Compound & Symmetry & Case & Theory & Remark & Result & experiment \\
\hline
TlAgSe & Pnma, #62 & - & HSE06+D3 & - & volume 23.2 Å³/atom & volume 25.11 Å³/atom (diffraction) \\
GaAl$_3$Sb$_2$As$_2$ & P$\bar{4}$m2, #115 & - & GGA-PBEsol & doubtful & mean electronic relative permittivity 12.77; mean lattice thermal conductivity at 300 K 20.43 W/(m K); lattice thermal conductivity across the c axis at 300 K 23.97 W/(m K); lattice thermal conductivity along the c axis at 300 K 13.33 W/(m K); mean lattice thermal conductivity at 300 K with a single isotope of each element 20.67 W/(m K); long-wavelength refractive index (mean over directions) 3.573 & - \\
A15 Mo$_3$Os & - & - & r²SCAN & - & volume 15.3 Å³/atom & volume 15.34 Å³/atom (diffraction) \\
MgZnSSe & P3m1, #156 & (0001) plane strained biaxially by -1% & GGA-PBEsol & - & strain normal to the (0001) plane 0.730 % & - \\
lithium tetracyanoborate & P$\bar{4}$3m, #215 & - & r²SCAN & - & calculated least direct gap 6.98 eV & - \\
ScNiGa & Pnma, #62 & - & r²SCAN & - & formation energy -0.68 eV/atom & - \\
Zr$_2$MoAu & P4/mmm, #123 & - & the learned potential PET-MAD, at its own relaxed structure and not DFT's & - & volume in a learned potential, at its own relaxed structure 19.32 Å³ per atom; formation energy in a learned potential, at its own relaxed structures -0.403 eV per atom; energy above rivals in a learned potential, at its own relaxed structures -24 meV per atom & - \\
Li$_2$SrCaN$_2$ & P$\bar{4}$m2, #115 & - & HSE & - & bulk modulus in HSE06 65 GPa; shear modulus in HSE06 35 GPa; Young's modulus in HSE06 89 GPa & - \\
Mg3Co4Ge4 & Immm & - & r²SCAN & - & calculated band gap 0.00 eV & - \\
WMoS$_2$Se$_2$ & P$\bar{6}$m2, #187 & - & r²SCAN & - & electron effective mass 0.63 m_e & - \\
Sc$_3$Al$_6$Si$_2$ & C2/m, #12 & - & GGA-PBE & - & formation energy -0.47 eV/atom & - \\
Pb$_4$C$_3$Ge & P3m1, #156 & (11$\bar{2}$0) surface, 7.9 Å thick layer & GGA-PBE & - & surface electron affinity 4.25 eV & - \\
Ti$_2$Ir$_2$Al & I4/mmm, #139 & - & r²SCAN & - & density 11.65 g/cm³; cohesive energy 6.37 eV/atom; states at Fermi level 0.27 per eV per atom & - \\
PtCu$_2$Al & P$\bar{3}$m1, #164 & - & PET-MAD-S 1.6 (machine-learned potential) & - & elastic constant C44 60.42 GPa; Poisson's ratio (Hill average) 0.308; longitudinal speed of sound in a polycrystal 4.707 km/s; transverse speed of sound in a polycrystal 2.481 km/s; elastic Debye temperature 347.1 K & - \\
fcc Ca & Fm-3m & at 2 GPa & GGA-PBEsol & doubtful & resistivity at 300 K 16.6 μΩ cm & Ca (Fm-3m) at ambient pressure: resistivity 3.4 μΩ cm \\
lithium indium oxide & I4$_1$/amd, #141 & - & WC & - & hole mass (harmonic mean over directions) 1.060 m_e & - \\
Cs$_2$Cr$_3$ThO$_{12}$ & R3, #146 & - & GGA-PBEsol & - & magnetic moment 0.00 μB/atom & - \\
wurtzite ZnS & P63mc & +1% biaxial strain in the (0001) plane & PBEsol+D3(BJ) & - & electron effective mass 0.18 m_e & unstrained ZnS (P63mc): electron mass 0.28 m_e (experimental value quoted from Madelung's 1992 compilation) \\
Ru: the Ru(0001) surface with 2 O and 1 H added, structure bc2d7a & - & - & r²SCAN & - & energy from the start -0.38 eV & - \\
NaRhTe$_2$ & R$\bar{3}$m, #166 & - & r2SCAN+rVV10 & - & static dielectric constant 19.2 & - \\
Ta$_2$NbVC$_4$ & P$\bar{6}$m2, #187 & superlattice period 1 + 1 & r²SCAN & - & density of states within about 0.4 eV of the Fermi level 0.453 states/eV per atom; spin polarisation near the Fermi level 6.74 %; largest spin moment on one atom 0.993 μB & - \\
hafnium monosulfide & Fm$\bar{3}$m, #225 & - & r²SCAN & - & formation energy -1.24 eV/atom & - \\
potassium chromite & P6$_3$/mmc, #194 & - & r2SCAN+rVV10 & - & density 4.34 g/cm³; cohesive energy 4.80 eV/atom & - \\
InGaSb$_2$ & P4/mmm, #123 & - & r2SCAN+rVV10 & - & volume 25.8 Å³/atom & - \\
(NH4)2B4O7·H2O & C2 & - & r²SCAN & - & density 1.54 g/cm³; energy above competing phases 19 meV/atom; cohesive energy 4.81 eV/atom & - \\
KHgBi & P6$_3$/mmc, #194 & - & r²SCAN & - & density 6.70 g/cm³; cohesive energy 1.58 eV/atom; states at Fermi level 0.07 per eV per atom & - \\
strontium molybdate & P$\bar{4}$, #81 & - & r²SCAN & - & magnetic moment 0.00 μB/atom & - \\
double perovskite Cs$_2$CuInBr$_6$ & - & - & HSEsol & - & calculated band gap 0.57 eV & - \\
HgWO4 & P2/c & - & an optimally tuned hybrid (PBE-based, with a spin-orbit correction) & - & calculated excess of the least direct gap over the band gap, by the optimally tuned hybrid 0.36 eV & - \\
LuAuIn & P$\bar{6}$m2, #187 & - & r²SCAN & - & volume 22.2 Å³/atom & - \\
La$_2$MgSi$_2$I$_2$ & Immm, #71 & - & r2SCAN+rVV10 & - & formation energy -1.00 eV/atom & - \\
Y2Ga2I & P63/mmc & - & r2SCAN+rVV10 & - & density 6.06 g/cm³; energy above competing phases 96 meV/atom; cohesive energy 4.19 eV/atom; states at Fermi level 0.37 per eV per atom & - \\